We ran r2SCAN on MgZrAg2 in P4/mmm and found that its wavelength of the dip in R(λ) is 530 nm and its reflectance at the dip is 40 %. We ran r2SCAN on C36 MgNi₂ and found that its net magnetic moment μ is 0.18 Bohr magnetons per atom. When Cs2TlBiF6 in Fm-3m is calculated with r2SCAN (remark: has imaginary modes; without LO-TO splitting), the top zone-centre optical mode is 457 cm-1. We ran r2SCAN on Pb₇Mn₂Si₆O₂₁ in #155 and found that its shear modulus μ is 30 GPa and its Young's modulus is 76 GPa. We ran r²SCAN+rVV10 on LiTl₃Th₂Te₆ in #12 and found that its n(Tl 6s) per atom summed over filled states is 1.9, its centroid of the occupied Tl 6s PDOS (E_VBM = 0) is -4.90 eV, its n(Tl 6p) per atom summed over filled states is 1.0, its n(Th 6d) per atom summed over filled states is 2.4, its n(Th 5f) per atom summed over filled states is 0.6 and its centroid of the occupied Th 5f PDOS (E_VBM = 0) is -1.45 eV. When NbBr₃F₆ in #2 is calculated with HSE06, the calculated VBM–CBM gap is 2.96 eV. When YNiP in #187 is calculated with r2SCAN, the perceptual lightness L* is 71, the redness (a*) is 6, the CIELAB yellow-blue coordinate b* is 22 and the C* is 23. When TaRuIrGa in #119 is calculated with r2SCAN, the mean Ta Bader volume is 12.2 Å^3, the mean Ru Bader volume is 16.5 Å^3, the mean Ir Bader volume is 19.2 Å^3 and the mean Ga Bader volume is 11.5 Å^3. When AlPbTe₃ in #162 is calculated with rev-vdW-DF2, the ΔHf is -0.16 eV/atom. We ran HSE06 with spin–orbit coupling on a Si₁₋ₓGeₓ (x = 0.28125)/silicon heterostructure, coherently strained to (001)-oriented Si₀.₇₅Ge₀.₂₅ and found that its CBM of Si relative to Si₀.₇₁₈₇₅Ge₀.₂₈₁₂₅ is -0.229 eV, its VBM of Si₀.₇₁₈₇₅Ge₀.₂₈₁₂₅ relative to Si is 0.174 eV, its calculated energy gap of Si₀.₇₁₈₇₅Ge₀.₂₈₁₂₅ is 1.02 eV and its calculated energy gap of Si is 0.961 eV. We ran r2SCAN on Hf₂MoPt in #123 and found that its ΔHf is -0.68 eV/atom. We ran r2SCAN on Y₃Pt₁₂Zn in #123 and found that its principal EFG component Vzz at the Zn site is -0.42 ×10²¹ V/m², its asymmetry parameter of the electric field gradient at Zn is 0.00, its magnitude of the Zn quadrupole coupling constant is 1.24 MHz and its highest pure quadrupole resonance frequency of zinc is 0.373 MHz. We ran r²SCAN+U on Ba₂Co(OH)₆ in #14 and found that its Ba root mean square displacement (1D RMSD) at 0 K is 0.040 angstrom, its Co root mean square displacement (1D RMSD) at 0 K is 0.046 angstrom, its O root mean square displacement (1D RMSD) at 0 K is 0.069 angstrom and its H root mean square displacement (1D RMSD) at 0 K is 0.142 angstrom. We ran r²SCAN+U on GdCr₃(BO₃)₄ in #155 (temperature: 600 K) and found that its phonon frequency below which 50% of the heat is carried for a grain size of 100 nm is 117 cm-1 and its phonon frequency below which 90% of the heat is carried for a grain size of 100 nm is 306 cm-1. When BaAlNpO6 in P312 is calculated with r2SCAN, the magnitude of the O quadrupole coupling constant is 1.62 MHz and the highest pure quadrupole resonance frequency of oxygen is 0.482 MHz. We ran r2SCAN on Pd4Ag in Immm and found that its N(EF) is 1.18 per eV per atom. When FeOTe in #51 is calculated with HSE06, the calculated VBM–CBM gap is 0.00 eV. When KCuInCl6 in C2 is calculated with r²SCAN+rVV10 shifted to the HSE06 gap, the n(0) is 1.72, the optical dielectric constant is 2.96, the RI at 589 nm is 1.76, the double refraction at long wavelengths is 0.106, the birefringence at 589 nm is 0.128 and the Abbe number (νd) is 25. We ran r2SCAN on KCdN₃O₆ in #146 and found that its shear modulus (VRH average) is 13.01 GPa, its Young's modulus (Voigt–Reuss–Hill average) is 34.82 GPa, its c11 is 52.17 GPa, its c12 is 27.86 GPa and its c13 is 29.44 GPa. When Mg3MnO4 in Pm-3m is calculated with HSE06, the maximum absolute site-projected moment within Mn spheres is 4.17 μ_B. We ran HSE06 with spin–orbit coupling on AgTeSe₃ in #12 and found that its number density of carriers of each sign without doping at 300 K is 4.3e+17 cm^-3, its number density of carriers of each sign without doping at 600 K is 7.3e+18 cm^-3 and its number density of carriers of each sign without doping at 900 K is 2.7e+19 cm^-3. We ran r2SCAN on Ca₄(CN₂)N₂ in #62 (temperature: 300 K) and found that its median speed of the phonons responsible for heat conduction along the easiest heat-flow direction is 2.2 km s⁻¹. We ran r²SCAN+rVV10 with HSE06 band edges on Fm-3m PbS(110) on I-42d ZnSnAs2(110), fit 2 and found that its VBM of PbS relative to ZnSnAs₂ is -0.172 eV and its CBM of PbS relative to ZnSnAs₂ is -0.372 eV. We ran r2SCAN on NiAs-type AlAs in #194 and found that its perceptual lightness L* is 79, its redness (a*) is -2, its CIELAB yellow-blue coordinate b* is 7 and its C* is 8. When electrons in CsVO₃ in #57 is calculated with HSE06 with spin–orbit coupling (remark: The electrons are so heavy that they may hop rather than move in bands, which the calculation assumes), the Seebeck coefficient at 600 K and a carrier concentration of 1e+18 cm⁻³ is -812 μV K⁻¹, the Seebeck coefficient at 600 K and a carrier concentration of 1e+19 cm⁻³ is -614 μV K⁻¹, the Seebeck coefficient at 600 K and a carrier concentration of 1e+20 cm⁻³ is -415 μV K⁻¹ and the Seebeck coefficient at 600 K and a carrier concentration of 1e+21 cm⁻³ is -215 μV K⁻¹. When PtSeSO₈ in #8 (biaxially strained by +1.6% in the (010) plane, cell otherwise fixed) is calculated with rVV10 (remark: without LO-TO splitting), the top zone-centre optical mode is 1247 cm-1. When Ba₃O(CO₄) in #140 is calculated with r2SCAN, the V/N is 15.4 A^3/atom. We ran r²SCAN+U+rVV10 on CsKCoCl₄ in #11 and found that its minimum cobalt–chlorine bond distance d_min is 2.25 angstrom, its minimum potassium–chlorine bond distance d_min is 3.12 angstrom and its minimum cesium–chlorine bond distance d_min is 3.39 angstrom. We ran Boltzmann equation in r²SCAN on Be₂NiO₃ in #36 (remark: without scattering by spins) and found that its κL anisotropy (max/min) at 300 K from the r²SCAN phonon BTE is 1.77, its smallest principal value of the lattice thermal conductivity tensor at 300 K from the Boltzmann transport equation with r²SCAN is 12.83 W/m-K and its r²SCAN-calculated mean κph at 300 K is 16.7 W/m-K. We ran HSE06 on SrRu₂O₆ in #162 (ε_biax = -3% in the (0001) plane) and found that its calculated VBM–CBM gap is 0.30 eV. Measurements on unstrained SrRu2O6 (P-31m) find a band gap of 0.4 eV (single crystal, 10 K, Ru L3 RIXS). When V₄Mo in #166 is calculated with r2SCAN, the lowest q = 0 optical phonon frequency ν_opt (minus sign if imaginary) is 211.7 cm-1. When Ag₂CdO₄ in #141 is calculated with r2SCAN, the average vibrational frequency of the silver atoms is 194 cm-1, the average vibrational frequency of the cadmium atoms is 114 cm-1 and the average vibrational frequency of the oxygen atoms is 418 cm-1.